First-principles data

crystal  space group  functional  result  lab value
BaZnBiSb  I4/mmm  r2SCAN+rVV10  energy above hull (E_hull) 1 meV per atom; cohesive energy (E_coh) 3.03 eV/atom; Fermi-level density of states 0.14 per eV per atom; γ_band 1.28 mJ/(mol K²); volumetric mass density 7.20 g/cm3; ΔEf with SOC -0.729 eV/atom  -
Y3CuSnS7  P63, #173  DFT (r2SCAN)  Cv (T = 50 K) 77 J/(mol K); Cv (T = 100 K) 166 J/(mol K); Cv (T = 200 K) 247 J/(mol K); Cv (T = 298 K) 274 J/(mol K); Cv (T = 600 K) 293 J/(mol K); Cv (T = 1000 K) 296 J/(mol K)  -
rutile VO2  P42/mnm, #136  r2SCAN+U  Cv (T = 50 K) 4.5 J/(mol K); Cv (T = 100 K) 18.3 J/(mol K); Cv (T = 200 K) 42.6 J/(mol K); Cv (T = 298 K) 55.8 J/(mol K); Cv (T = 600 K) 69.0 J/(mol K); Cv (T = 1000 K) 72.6 J/(mol K)  V2O4 (alpha, P21/c): heat capacity 116.98 J/(mol K) (298 K)
HfSiO4  I41/amd, #141  DFT (r2SCAN)  coefficient of linear expansion at room temperature averaged over the three principal axes 2.881 ppm/°C; Grüneisen γ(300 K) 0.812; heat capacity Cp at room temperature 99.42 J/(mol K); entropy S at T = 298.15 K 88.38 J/(mol K)  linear thermal expansion coefficient 3.6 10⁻⁶/K (298 to 1573 K, XRD)
Ca2Cu2Si3  Cmcm, #63  a learned potential, harmonic, on a structure that the potential relaxed and DFT didn't  edge ratio ν_high/ν_low of the lowest-lying vibrational band gap predicted by an ML potential (1 for a gapless spectrum) 1.16; MLIP zero-point energy E_ZPE 38.3 meV per atom; vibrational entropy at 298 K from a machine-learning potential 203.7 J/(mol K)  -
Ti2TaIn  P4/mmm, #123  PBEsol+DMFT  Sommerfeld coefficient γ 9.964 mJ/(mol K²)  -
Mn3RhTe8  R-3m, #166  r2SCAN+rVV10  energy above hull (E_hull) 36 meV per atom; cohesive energy (E_coh) 3.41 eV/atom; Fermi-level density of states 0.38 per eV per atom; γ_band 10.8 mJ/(mol K²); volumetric mass density 6.70 g/cm3; ΔEf with SOC -0.395 eV/atom  -
Ca2OsH6  Fm-3m, #225  DFT (r2SCAN)  Cv (T = 50 K) 19.8 J/(mol K); Cv (T = 100 K) 48.6 J/(mol K); Cv (T = 200 K) 81.9 J/(mol K); Cv (T = 298 K) 109.8 J/(mol K); Cv (T = 600 K) 162.9 J/(mol K); Cv (T = 1000 K) 193.5 J/(mol K)  -
TaNiB  Pmmn, #59  r2SCAN+DMFT at 600 K with a fixed double counting  percentage of magnetic-ion-derived states at the poorer edge of the DMFT gap Eg, reported as 0 if Eg is zero or set by a wide band 0.00 %; electronic heat capacity coefficient by DMFT 2.7 mJ/(mol K²)  -
TiN  P63/mmc  DFT (r2SCAN)  energy above hull (E_hull) 110 meV per atom; cohesive energy (E_coh) 6.57 eV/atom; Fermi-level density of states 0.48 per eV per atom; γ_band 2.26 mJ/(mol K²); volumetric mass density 4.62 g/cm3  TiN (Fm-3m): Sommerfeld coefficient 2.5 mJ/(mol K²) (low-temperature specific heat), density 5.39 g/cm³; TiN (rock-salt, Fm-3m): cohesive energy 6.7 eV per atom
Mg5Ag4Zn2  P-1, #2  DFT (r2SCAN)  energy above hull (E_hull) 71 meV per atom; cohesive energy (E_coh) 2.22 eV/atom; Fermi-level density of states 0.26 per eV per atom; γ_band 6.7 mJ/(mol K²); volumetric mass density 5.82 g/cm3  -
Ag2Se  Pnma, #62  PET-OMAD-S (machine-learned potential)  min. optical phonon freq. at Γ (imag. as negative) 31.35 cm⁻¹; coefficient of linear expansion at room temperature averaged over the three principal axes 23.03 ppm/°C; Grüneisen γ(300 K) 2.315; heat capacity Cp at room temperature 76.86 J/(mol K); entropy S at T = 298.15 K 143.85 J/(mol K)  Ag2Se (P212121): heat capacity 81.8 J/(mol K) (298 K), standard entropy 150.71 J/(mol K) (298 K); Ag2Se (α, orthorhombic, P212121): linear thermal expansion coefficient 35.4 10⁻⁶/K (298 K)
YCoIrGe2  I-4m2, #119  DFT (r2SCAN)  energy above hull (E_hull) 23 meV per atom; cohesive energy (E_coh) 5.43 eV/atom; Fermi-level density of states 0.47 per eV per atom; γ_band 5.50 mJ/(mol K²); volumetric mass density 9.64 g/cm3; ΔEf with SOC -0.679 eV/atom  -
LaScNi2Sn2  P-3m1, #164  PBEsol+DMFT  Sommerfeld coefficient γ 7.566 mJ/(mol K²)  -
Ni2TiIn  P4/mmm, #123  DFT (r2SCAN)  energy above hull (E_hull) 40 meV per atom; cohesive energy (E_coh) 4.45 eV/atom; Fermi-level density of states 0.50 per eV per atom; γ_band 4.68 mJ/(mol K²); volumetric mass density 8.12 g/cm3  -
alpha-MgSO4  -  DFT (r2SCAN)  coefficient of linear expansion at room temperature averaged over the three principal axes 11.98 ppm/°C; Grüneisen γ(300 K) 1.114; heat capacity Cp at room temperature 95.40 J/(mol K); entropy S at T = 298.15 K 85.38 J/(mol K)  linear thermal expansion coefficient 12.5 10⁻⁶/K (300 K, neutron powder diffraction); MgSO4 (orthorhombic): standard entropy 91.6 J/(mol K) (298 K); MgSO4 (phase not stated): heat capacity 23.06 cal/(mol K) (298 K)